{"formula": "PbCu₆O₈", "sg": "Fm3̄m", "xc": "r2SCAN+U", "maximum on-site magnetic moment [μ_B]": 0.62, "magnetic polarization J [T]": 0.00, "energy advantage of parallel spin alignment over the best alternative arrangement [meV per magnetic atom]": -51.6}
{"formula": "KNaBa₂CrRu₂TaO₁₂", "sg": "Cmme", "xc": "r²SCAN", "remark": "the magnetic order is undecided", "maximum on-site magnetic moment [μ_B]": 2.10, "magnetic polarization J [T]": 0.14, "energy advantage of parallel spin alignment over the best alternative arrangement [meV per magnetic atom]": -258}
{"formula": "CeAuCd", "sg": "P6̄2m", "xc": "r²SCAN", "remark": "the magnetic order is undecided", "maximum on-site magnetic moment [μ_B]": 1.05, "magnetic polarization J [T]": 0.19, "absolute DOS spin polarization at E_F [%]": 14, "energy advantage of parallel spin alignment over the best alternative arrangement [meV per magnetic atom]": 1}
{"formula": "BiNiIO₆", "sg": "P3̄1c", "xc": "r²SCAN", "maximum on-site magnetic moment [μ_B]": 1.64, "magnetic polarization J [T]": 0.00, "energy advantage of parallel spin alignment over the best alternative arrangement [meV per magnetic atom]": -4}
{"formula": "AlVO₃", "sg": "R3̄", "xc": "r2SCAN+rVV10", "remark": "the magnetic order is undecided", "maximum on-site magnetic moment [μ_B]": 1.45, "magnetic polarization J [T]": 0.00}
{"formula": "IrOF₄", "sg": "P3̄c1", "xc": "r²SCAN", "remark": "the magnetic order is undecided", "maximum on-site magnetic moment [μ_B]": 1.21, "magnetic polarization J [T]": 0.00}
{"formula": "LaMn3Ga4O12", "sg": "Im-3", "xc": "r2SCAN+U", "maximum on-site magnetic moment [μ_B]": 3.37, "magnetic polarization J [T]": 0.00, "energy advantage of parallel spin alignment over the best alternative arrangement [meV per magnetic atom]": -15}
{"formula": "CrNiAg₂", "sg": "P4mm", "xc": "r²SCAN", "remark": "the magnetic order is undecided", "maximum on-site magnetic moment [μ_B]": 3.05, "magnetic polarization J [T]": 0.12, "absolute DOS spin polarization at E_F [%]": 34}
{"formula": "Ta₃O₈", "sg": "Pmc2₁", "xc": "HSE", "remark": "the magnetic order is undecided", "maximum on-site magnetic moment [μ_B]": 0.79, "magnetic polarization J [T]": 0.00, "energy advantage of parallel spin alignment over the best alternative arrangement [meV per magnetic atom]": -37}
{"formula": "NiFe₂Cl₆", "sg": "P2/m", "xc": "r2SCAN+U+rVV10", "maximum on-site magnetic moment [μ_B]": 3.51, "magnetic polarization J [T]": 0.00, "energy advantage of parallel spin alignment over the best alternative arrangement [meV per magnetic atom]": -16}
{"formula": "MgV₃O₇", "sg": "Cm", "xc": "r2SCAN+U", "maximum on-site magnetic moment [μ_B]": 0.71, "magnetic polarization J [T]": 0.00, "energy advantage of parallel spin alignment over the best alternative arrangement [meV per magnetic atom]": -6}
{"formula": "CoPdTiO₆", "sg": "P312", "xc": "r2SCAN+U", "maximum on-site magnetic moment [μ_B]": 0.91, "magnetic polarization J [T]": 0.00, "energy advantage of parallel spin alignment over the best alternative arrangement [meV per magnetic atom]": -7.8}
{"formula": "Nb₉V", "sg": "R3̄m", "xc": "r²SCAN", "maximum on-site magnetic moment [μ_B]": 1.52, "magnetic polarization J [T]": 0.00, "absolute DOS spin polarization at E_F [%]": 0.00, "energy advantage of parallel spin alignment over the best alternative arrangement [meV per magnetic atom]": -17}
{"formula": "double perovskite Ca2MnReO6", "sg": "P21/c", "xc": "r²SCAN", "maximum on-site magnetic moment [μ_B]": 3.86, "magnetic polarization J [T]": 0.00, "energy advantage of parallel spin alignment over the best alternative arrangement [meV per magnetic atom]": -23, "experiment": "ordered moment 4.35 μB (for Mn, at 2 K, by neutron diffraction, on a powder)"}
{"formula": "MnB₂O₄", "sg": "P2₁/c", "xc": "r2SCAN+U", "maximum on-site magnetic moment [μ_B]": 4.22, "magnetic polarization J [T]": 0.00, "energy advantage of parallel spin alignment over the best alternative arrangement [meV per magnetic atom]": -8}
{"formula": "Mn₉Co₄Po₃", "sg": "Cmmm", "xc": "r²SCAN", "remark": "the magnetic order is undecided", "maximum on-site magnetic moment [μ_B]": 4.45, "magnetic polarization J [T]": 0.00, "absolute DOS spin polarization at E_F [%]": 0.00, "energy advantage of parallel spin alignment over the best alternative arrangement [meV per magnetic atom]": -89}
{"formula": "Na₅VS₄", "sg": "Pbca", "xc": "HSE", "remark": "the magnetic order is undecided", "maximum on-site magnetic moment [μ_B]": 1.70, "magnetic polarization J [T]": 0.10, "energy advantage of parallel spin alignment over the best alternative arrangement [meV per magnetic atom]": 0.0}
{"formula": "Nb5TcO15", "sg": "Cc", "xc": "r²SCAN", "maximum on-site magnetic moment [μ_B]": 1.08, "magnetic polarization J [T]": 0.00, "energy advantage of parallel spin alignment over the best alternative arrangement [meV per magnetic atom]": -81}
{"formula": "CuFeSc₂O₆", "sg": "Ibca", "xc": "r2SCAN+U", "maximum on-site magnetic moment [μ_B]": 3.88, "magnetic polarization J [T]": 0.00, "energy advantage of parallel spin alignment over the best alternative arrangement [meV per magnetic atom]": -5}
{"formula": "Gd₃VO₆", "sg": "Cmc2₁", "xc": "r²SCAN", "maximum on-site magnetic moment [μ_B]": 6.85, "magnetic polarization J [T]": 0.00, "energy advantage of parallel spin alignment over the best alternative arrangement [meV per magnetic atom]": -9}
{"formula": "GeRuO3", "sg": "Pmn21", "xc": "r²SCAN", "maximum on-site magnetic moment [μ_B]": 0.90, "magnetic polarization J [T]": 0.01, "absolute DOS spin polarization at E_F [%]": 1, "energy advantage of parallel spin alignment over the best alternative arrangement [meV per magnetic atom]": -29}
{"formula": "Cu₁₆Cd₇NiSn₈S₃₂", "sg": "Fmm2", "xc": "r2SCANh", "remark": "the magnetic order is undecided", "maximum on-site magnetic moment [μ_B]": 1.47, "magnetic polarization J [T]": 0.02}
{"formula": "bcc iron", "xc": "r²SCAN", "maximum on-site magnetic moment [μ_B]": 2.81, "magnetic polarization J [T]": 2.62, "absolute DOS spin polarization at E_F [%]": 66, "energy advantage of parallel spin alignment over the best alternative arrangement [meV per magnetic atom]": 365, "experiment": "ordered moment 2.2 μB (bcc, for Fe, 0 K, neutron diffraction), saturation magnetisation 2.2 T (bcc)"}
{"formula": "MnFe₃Sc₄O₁₂", "sg": "P31m", "xc": "r2SCAN+U", "remark": "the magnetic order is undecided", "maximum on-site magnetic moment [μ_B]": 3.85, "magnetic polarization J [T]": 0.00, "energy advantage of parallel spin alignment over the best alternative arrangement [meV per magnetic atom]": -146}
{"formula": "TiW₂Mn", "sg": "F4̄3m", "xc": "r²SCAN", "maximum on-site magnetic moment [μ_B]": 2.59, "magnetic polarization J [T]": 0.00, "absolute DOS spin polarization at E_F [%]": 0.00, "energy advantage of parallel spin alignment over the best alternative arrangement [meV per magnetic atom]": -37}
{"formula": "Cr₂Cu₅Ga₃", "sg": "P4/mmm", "xc": "r²SCAN", "maximum on-site magnetic moment [μ_B]": 3.30, "magnetic polarization J [T]": 0.00, "absolute DOS spin polarization at E_F [%]": 0.00, "energy advantage of parallel spin alignment over the best alternative arrangement [meV per magnetic atom]": -171}
{"formula": "LaNbV₂Se₅", "sg": "P4/nbm", "xc": "r2SCAN+rVV10", "maximum on-site magnetic moment [μ_B]": 1.01, "magnetic polarization J [T]": 0.00, "absolute DOS spin polarization at E_F [%]": 0.00, "energy advantage of parallel spin alignment over the best alternative arrangement [meV per magnetic atom]": -15}
{"formula": "YCu₆O₈", "sg": "Fm3̄m", "xc": "r²SCAN", "maximum on-site magnetic moment [μ_B]": 0.54, "magnetic polarization J [T]": 0.06, "absolute DOS spin polarization at E_F [%]": 1, "energy advantage of parallel spin alignment over the best alternative arrangement [meV per magnetic atom]": -48}
{"formula": "VSbP", "sg": "P1", "xc": "r2SCAN+rVV10", "maximum on-site magnetic moment [μ_B]": 1.06, "magnetic polarization J [T]": 0.02, "absolute DOS spin polarization at E_F [%]": 7, "energy advantage of parallel spin alignment over the best alternative arrangement [meV per magnetic atom]": 44}
{"formula": "BaFe₂O₃(OH)₂·9H₂O", "sg": "P1̄", "xc": "r2SCAN+rVV10", "maximum on-site magnetic moment [μ_B]": 3.52, "magnetic polarization J [T]": 0.00, "energy advantage of parallel spin alignment over the best alternative arrangement [meV per magnetic atom]": -344}
{"formula": "Y₂Cr₂O₇", "sg": "I4₁/a", "xc": "r2SCAN+U", "maximum on-site magnetic moment [μ_B]": 1.76, "magnetic polarization J [T]": 0.38, "energy advantage of parallel spin alignment over the best alternative arrangement [meV per magnetic atom]": 17}
{"formula": "RuO3", "sg": "P21/c", "xc": "r2SCAN+rVV10", "maximum on-site magnetic moment [μ_B]": 0.95, "magnetic polarization J [T]": 0.00, "absolute DOS spin polarization at E_F [%]": 0.00, "energy advantage of parallel spin alignment over the best alternative arrangement [meV per magnetic atom]": -106}